DFT results

PtBaP [P2_13] by PBEsol+SOC => Eliashberg coupling constant λ 0.36, percentage of the electron-phonon coupling constant λ from the three lowest branches 9 %, superconducting transition temperature 0.12 K, anisotropic superconducting transition temperature 0.11 K, McMillan Tc 0.15 K, Tc (Allen-Dynes) 0.15 K
NaCl-type scandium monosulphide by r²SCAN => Eliashberg coupling constant λ 0.89, percentage of the electron-phonon coupling constant λ from the three lowest branches 89 %, superconducting transition temperature 8.5 K, anisotropic superconducting transition temperature 9.2 K, McMillan Tc 8.8 K, Tc (Allen-Dynes) 9.2 K; vs expt.: electron–phonon coupling constant = 0.61 (rocksalt, ceramic, by McMillan's formula, specific heat with McMillan formula), superconducting temperature = 4.8 K (by specific heat, on a polycrystal)
Heusler SnPd2Dy by r²SCAN => Eliashberg coupling constant λ 1.54, percentage of the electron-phonon coupling constant λ from the three lowest branches 82 %, SC transition temperature with 4f magnetism ignored 5.7 K, superconducting critical temperature Tc in anisotropic theory with 4f magnetism ignored 5.8 K, McMillan Tc neglecting 4f magnetic moments 5.4 K, superconducting transition temperature from the Allen–Dynes equation without 4f moments 6.1 K
HfCu2P2 [P-3m1] by r²SCAN => Eliashberg coupling constant λ 0.13, percentage of the electron-phonon coupling constant λ from the three lowest branches 20 %, superconducting transition temperature 0.00 K, anisotropic superconducting transition temperature 0.00 K, electronic heat capacity coefficient renormalised by electron-phonon coupling 1.3 mJ/(K² mol of formula units), D(EF) including both spins 0.10 per eV per atom